NaSiBO₄ (space group I4̄) by r2SCAN meta-GGA -> ρ_calc 2.79 g cm⁻³, signed distance to the hull of all other phases (positive above) 7 meV atom⁻¹, cohesive energy per atom 6.05 eV/atom
MgZnO₂ (space group P4/mmm), +1.5% shear strain between [001] and [100] by r2SCAN meta-GGA -> computed minimum vertical band gap 3.626 eV [lab value: MgZnO2 (alloy, P63mc): band gap 4.5 eV (film)]